Calculated properties

r2SCAN predicts that Sr3P6O6N8 (P-3, #147) has a bulk elastic modulus of 95 GPa.
r2SCAN gives Sr2PdCu3Ge4 (P-4m2, #115) a bulk elastic modulus of 82 GPa.
r2SCAN predicts that GdRuO4 (P-1, #2) has a bulk elastic modulus of 165 GPa.
r2SCAN predicts that CaLaPd2Si4 (Amm2, #38) has a bulk elastic modulus of 102 GPa.
r2SCAN gives Sr2GaSi (Amm2, #38) a bulk elastic modulus of 40 GPa.
r2SCAN gives half-Heusler MgPdSb a bulk elastic modulus of 91 GPa.
PBEsol gives TiZnAl (P6_3/mmc, #194) a bulk elastic modulus of 119 GPa.
r2SCAN predicts that Ca3Lu2Si3O12 (Ia-3d) has a bulk elastic modulus of 134 GPa.
PBEsol predicts that monoclinic magnesium wolframate has a bulk elastic modulus of 145 GPa. Experimentally, it has a bulk modulus of 144 GPa (single crystal, high-pressure single-crystal diffraction of Macavei and Schulz).
r2SCAN+rVV10 gives Sr8AgN4 (R-3m) a bulk elastic modulus of 32 GPa.
r2SCAN predicts that SrRhPdGe2 (P4/nmm, #129) has a bulk elastic modulus of 102 GPa.
r2SCAN+rVV10 predicts that MgAl2Te4 (R-3m) has a bulk elastic modulus of 29 GPa.